formula  space group  system  method  remark  result  experimental value
TiMn2S6  C2/m  at 4 GPa  HSE06  -  largest single-site spin moment (m_max) 3.233 μ_B  -
rhombohedral AlTiO3  R-3  cell parameters taken from TiRuO3  HSE06  -  largest single-site spin moment (m_max) 0.779 μ_B  -
trigonal FeBaSbO6  P312  AFM, alternating (0001) planes  PBEsol+SOC  -  largest single-site spin moment (m_max) 2.269 μ_B; largest single-atom μ_orb (magnitude) 0.002 μ_B  -
orthorhombic ferric arsenate (FeAsO4)  Pmn21  -  WC  not the ground state  largest single-site spin moment (m_max) 3.912 μ_B  FeAsO4 (P21/c): ordered moment = 4.01 μB (for Fe, 4.2 K, time-of-flight neutron powder diffraction)
wurtzite manganese telluride  -  (10-10) plane strained biaxially by +2%  HSE06  not the ground state  largest single-site spin moment (m_max) 4.538 μ_B  unstrained MnTe (NiAs type, P63/mmc): ordered moment = 5 μB (for Mn)
monoclinic VMg2Br6  C2/m  nanosheet, 2 monolayers  rev-vdW-DF2  -  largest single-site spin moment (m_max) 2.617 μ_B  -
Y3AlC  Pm-3m  Zn substituting for Al, 1 in 8  r²SCAN0  -  largest single-site spin moment (m_max) 0.160 μ_B  -
OsTe2Br12  C2/m  -  r²SCAN  -  largest single-site spin moment (m_max) 1.332 μ_B  -
rhombohedral FeLiF6  R-3  applied [0001]–[11-20] shear of +3.6%  PBEsol0  -  largest single-site spin moment (m_max) 2.550 μ_B; strain energy per atom 0.888 meV/atom; τ_shear 0.667 GPa  -
Ba2LaRuO6  R-3  -  PBEsol  not the ground state  largest single-site spin moment (m_max) 1.666 μ_B  Ba2LaRuO6 (P-1): ordered moment = 1.96 μB (powder, for Ru, neutron diffraction)
Cs2FeBrF6  I4/mmm  spins ferromagnetic  N12-SX  -  largest single-site spin moment (m_max) 4.234 μ_B  -
triclinic Mo2YLa5O12  P1  -  HISS  not the ground state  largest single-site spin moment (m_max) 2.076 μ_B; mixing energy relative to Y3MoO6 and La3MoO6 in the R-3 structure 7.112 meV/atom  -
NaLiH2S2  C2  As substituting for S, 1 in 8  PBEsol  doubtful: the result may have an error that comes from the set-up or the analysis  largest single-site spin moment (m_max) 0.100 μ_B  -
tetragonal iron(III) tantalate (FeTaO4)  I-4m2  (001) plane strained biaxially by -1.2%  PBEsol  doubtful: the result may have an error that comes from the set-up or the analysis  largest single-site spin moment (m_max) 3.593 μ_B  unstrained FeTaO4 (P42/mnm): ordered moment = 2.96 μB (for Fe, 77 K)
MnZnGa4O8  F-43m  -1% biaxial strain in the (111) plane  HSE06  -  largest single-site spin moment (m_max) 4.518 μ_B  -
TiVPb2S8  P-3m1  -  HSE06+D3(BJ)  -  largest single-site spin moment (m_max) 1.175 μ_B  -
AgCrP2S6  P2/c  +1.2% uniaxial strain along [001]  HSE12s  not the ground state  largest single-site spin moment (m_max) 3.131 μ_B  -
tetragonal ordered Ba1.5Sr0.5NiPO6  P-4m2  -  HSE06  -  largest single-site spin moment (m_max) 1.771 μ_B  -
monoclinic PdMnSeS3  Cm  under uniaxial strain of +1.6% in the [010] direction  SCAN+rVV10  -  largest single-site spin moment (m_max) 3.135 μ_B; strain energy per atom 1.742 meV/atom; stress along the uniaxial loading direction (positive for tension) 1.712 GPa  -
wolframite-type nickel molybdate  P2/c  -  TASK  -  largest single-site spin moment (m_max) 1.722 μ_B  NiMoO4 (C2/m): ordered moment = 1.45 μB (for Ni, 1.5 K, neutron powder diffraction)
monoclinic RhCs4O4  C2/m  -  PBEsol+SOC  -  largest single-site spin moment (m_max) 1.520 μ_B; largest single-atom μ_orb (magnitude) 0.091 μ_B  -
molybdenum trioxide-II  -  Bi_Mo defect, 12.5% Bi substitution  r²SCAN+rVV10  doubtful: differences from other cells or methods may come from unequal k-meshes, smearings or other settings  largest single-site spin moment (m_max) 0.881 μ_B  -
cubic PdErSb  F-43m  -  HSE06  -  largest single-site spin moment (m_max) 2.985 μ_B  -